First-principles data

With r2SCAN+rVV10, we obtain for the fcc Pd(111)/cubic CaO(100) interface a minimum distance across the interface d$_{min}$ of 2.27 Å and an interfacial dipole of 2.48 eV.

With r2SCAN+rVV10 with HSE06 band edges, we obtain for $\mathrm{Y_{Rb}}$ in Rb$_{2}$YScTe$_{4}$ in P2/m (at (0.5, 0.5, 0) on a 1e lattice site) a ZPL energy for hole capture by the +1 charge state of 1.14 eV, a Franck–Condon shift for hole capture at charge +1 of 0.18 eV, a photoluminescence peak energy for radiative recombination of a valence-band hole with the defect in charge state +1 of 0.96 eV and a full width at half maximum of the emission band at 300 K for hole capture at charge +1 of 0.23 eV.

Calculations on Mn$_{2}$Ga$_{2}$S$_{5}$ in P$\bar{3}$m1 with HSE yield a calculated energy band gap of 1.5 eV. Experiment gives it a band gap of 1.58 eV (powder, diffuse reflectance).

With r²SCAN, we obtain for Th$_{2}$PON in P3m1 a root-mean-square displacement of thorium along the c axis at 298 K of 0.059 Å, a u$_{rms}$ of Th perpendicular to c at 298 K of 0.059 Å, a root-mean-square displacement of phosphorus along the c axis at 298 K of 0.069 Å, a u$_{rms}$ of P perpendicular to c at 298 K of 0.074 Å, a root-mean-square displacement of oxygen along the c axis at 298 K of 0.076 Å and a u$_{rms}$ of O perpendicular to c at 298 K of 0.079 Å.

With r2SCAN+rVV10, we obtain for CsK$_{2}$In$_{2}$AlSe$_{6}$ in C2 a cell volume per atom of 31 Å³/atom.

Calculations on HfV6P4 in P-6m2 with r²SCAN yield a total m$_{s}$ (with SOC) of 2.28 μB per formula unit.

With DFT-LDA, we obtain for a nanosheet of Ag$_{2}$BrCl$_{3}$ in Pm (5L) a cleavage energy of 0.2 J/m².

Calculations on Mg$_{8}$RhZn$_{2}$ in C2/m with r²SCAN yield a maximum ρλ over the transport axes of 16.1 ×10⁻¹⁶ Ω m².

With r2SCAN+U, we obtain for RaPuO$_{4}$ in Pbcm a ΔE$_{hull}$ of 0.0 meV per atom and a crystal density of 8.92 g cm⁻³.

With r²SCAN, we obtain for chalcopyrite cadmium silicon diphosphide (at 300 kelvin) a median mean free path of heat carriers of 390 nm, a median group velocity of heat-carrying phonons of 2.8 km s⁻¹ and a median heat-carrier lifetime of 110 ps.

With HSE, we obtain for CrF$_{3}$·2H$_{2}$O in P2$_{1}$/c a calculated smallest valence-to-conduction band separation at the same k-point of 5.51 eV.

Calculations on O vacancy in NaAlSiO4 in Pca21 (site 4a at 0.24 0.35 0.4) with HSE (remark: further charges may be stable) yield a transition level (2+/0) above E$_{v}$ of 2.66 eV and a transition level (2+/0) below E$_{c}$ of 3.86 eV.

With r2SCAN+rVV10, we obtain for the cubic HfPdSn(100)/tetragonal Bi$_{2}$OS$_{2}$(001) interface a work of separation of 1.61 J/m² and a minimum distance across the interface d$_{min}$ of 2.41 Å.

Calculations on B2 PdCu with HSE (remark: doubtful: the average over energy may be far from the value at the Fermi level itself, and can even change the other way) yield a DOS near E$_{F}$ (about ±0.4 eV) of 0.327 states/eV per atom.

With r²SCAN, we obtain for Y$_{2}$PtCuGa$_{4}$ in Amm2 (remark: metallic, and in good metals electrons carry most of the heat) a ratio of bulk to shear moduli (K/G) of 1.68, a longitudinal speed of sound of 4.82 km s⁻¹, a sound velocity v$_{T}$ (shear mode) of 2.78 km s⁻¹, an average elastic wave velocity v$_{m}$ of 3.08 km s⁻¹, a Debye temperature T$_{D}$ of 351 K and a κ$_{ph}$,min of 0.84 W m-1 K-1.

With PBEsol+DMFT, we obtain for $\mathrm{V_{Ir}}^{×}$ in Ti$_{2}$FeIr in Fm$\bar{3}$m (32-atom host supercell) a largest paramagnetic-state d-shell local moment at long times of 0.959 μB and a largest equal-time local magnetic moment of any d shell of 1.920 μB.

Calculations on FrTl$_{2}$TaO$_{4}$ in I$\bar{4}$2m with HSE yield a lowest zone-center optical phonon frequency (negative if imaginary) of -54.40 1/cm.

With GGA-PBEsol, we obtain for N substituting for C in TiCrC2 in P63/mmc (1 in 16) a substitution energy of -1.4 eV.

Calculations on $\mathrm{V_{O}}$ in YBiO$_{3}$ in Pnma (Wyckoff 8d, x = 0.18, y = 0.57, z = 0.66) with r2SCAN with HSE06 band edges (remark: further charges may be stable) yield a zero-phonon energy for electron capture at a centre of charge +1 of 2.02 eV, a lattice relaxation energy for electron capture by the +1 charge state of 0.68 eV, an avg. phonon energy (e⁻ capture at q = +1) of 43 meV, a lower bound on the electron–phonon coupling strength (Huang–Rhys S) for electron capture at defect charge +1 of 15.8, a classical barrier for nonradiative electron capture in the +1 charge state of 0.65 eV and a photoluminescence peak energy for radiative recombination of a conduction-band electron with the defect in charge state +1 of 1.33 eV.

With r2SCAN+rVV10 shifted to the HSE06 gap, we obtain for CaMg$_{2}$Bi$_{2}$ in P$\bar{3}$m1 a calculated offset of the absorption onset above the band gap of 0.17 eV, a threshold energy for direct absorption of 10 per micrometer of 2.28 eV, an α$_{dir}$(589 nm) of 6.8 per μm and a η$_{max}$ of an ideal 0.5 μm thick solar cell (direct transitions only) of 27.5 %.

With r²SCAN, we obtain for B3 aluminium arsenide ((001) biaxial strain, ε = +1.5%) a lowest zone-center optical phonon frequency (negative if imaginary) of 350.6 1/cm, a lattice thermal conductivity (κ$_{xx}$ + κ$_{yy}$ + κ$_{zz}$)/3 at 300 K of 98.86 W m-1 K-1, a lattice thermal conductivity κ$_{⊥}$ (normal to c) at 300 K of 100.6 W m-1 K-1, a c-axis κ$_{lat}$ at 300 K of 95.45 W m-1 K-1 and a mean phonon thermal conductivity κ$_{ph}$ at 300 K, excluding phonon-isotope scattering of 98.86 W m-1 K-1. When unstrained AlAs (sphalerite, F-43m) is measured, the thermal conductivity is 84 W/(m K) (300 K). When unstrained AlAs (zincblende, F-43m) is measured, the thermal conductivity is 0.8 W/(cm K).

With r²SCAN, we obtain for Sr$_{2}$Mg$_{3}$Au$_{2}$ in C2/m an interband ε$_{2}$ at 0.5 eV of 74, an interband ε$_{2}$ at 0.75 eV of 62, an interband ε$_{2}$ at 1 eV of 38, an interband ε$_{2}$ at 1.25 eV of 22, an interband ε$_{2}$ at 1.5 eV of 16 and an interband ε$_{2}$ at 2 eV of 14.

Calculations on YPtGa2 in Cmcm with r²SCAN yield an Y 4d partial density of states at the Fermi level per eV per Y atom of 0.58, a Pt 5d partial density of states at the Fermi level per eV per Pt atom of 0.18, a Ga 4s partial density of states at the Fermi level per eV per Ga atom of 0.024 and a Ga 4p partial density of states at the Fermi level per eV per Ga atom of 0.24.

With PBE0, we obtain for Ga on Hf's site next to Ta on Hf's site in HfZrO4 in Pc (an ordered alloy) (remark: some electrons of Ga_Hf–Ta_Hf(-5) may be the host's own; Ga_Hf–Ta_Hf(-5) may not be converged; the host may rearrange around Ga_Hf–Ta_Hf(-5); some electrons of Ta_Hf(-3) may be the host's own) an E$_{bind}$ (isolated defects minus complex) for ($\mathrm{Ga_{Hf}}$–$\mathrm{Ta_{Hf}}$)′′′′′ from $\mathrm{Ga_{Hf}}$′′ + $\mathrm{Ta_{Hf}}$′′′ of -0.26 eV.

Calculations on CsSO3F in P21/c with r2SCAN shifted to the HSE06 gap yield a RI (long-wavelength limit) of 1.52, an ε$_{inf}$ of 2.30, a real refractive index (589 nm) of 1.53, a long-wavelength Δn of 0.030, a Δn at 589 nm of 0.031 and a constringence of 83. Experimentally, CsSO3F (phase not stated) has a refractive index of 1.4755 (at 589 nm, in the basal plane).

With r²SCAN, we obtain for SrCa$_{2}$YPd in P4/mmm a magnitude of the Ca quadrupole coupling constant of 4.72 MHz, a highest NQR transition frequency for Ca of 1.01 MHz, an EFG tensor eigenvalue V$_{zz}$ for Y of -8.67 ×10²¹ V/m², an asymmetry parameter of the electric field gradient at Y of 0.00, an EFG tensor eigenvalue V$_{zz}$ for Pd of 13.5 ×10²¹ V/m² and an asymmetry parameter of the electric field gradient at Pd of 0.00.

With mTASK, we obtain for AgAuGa2S4 in I-4 (1 + 1 superlattice) a hole effective mass (harmonic mean over directions) of 0.525 m₀.

Calculations on ullmannite-type IrSbSe with r²SCAN yield a calculated energy band gap of 1.5 eV.

With r²SCAN, we obtain for LaRh$_{4}$As$_{3}$ in P4/mmm a CIELAB lightness L* of 77, a CIELAB a* (+ red, − green) of 3, a b* coordinate in CIELAB colour space of 3 and a C* value in CIELAB color space of 4.

Calculations on Pm-3m LaZn(110) on Fd-3m ZrW2(110), fit 2 with r2SCAN+rVV10 yield a work of separation of 3.41 J/m², a minimum distance across the interface d$_{min}$ of 2.57 Å and a work function difference (LaZn minus ZrW$_{2}$) of -0.927 eV.

With r²SCAN, we obtain for TaP$_{3}$ in Imm2 an elastic stiffness C44 of 136 GPa, an elastic stiffness C55 of 137 GPa and an elastic stiffness C66 of 75.4 GPa.

With PBEsol+D3, we obtain for Sr$_{3}$NF$_{3}$ in P2$_{1}$/m a formation energy of -3.0 eV atom⁻¹.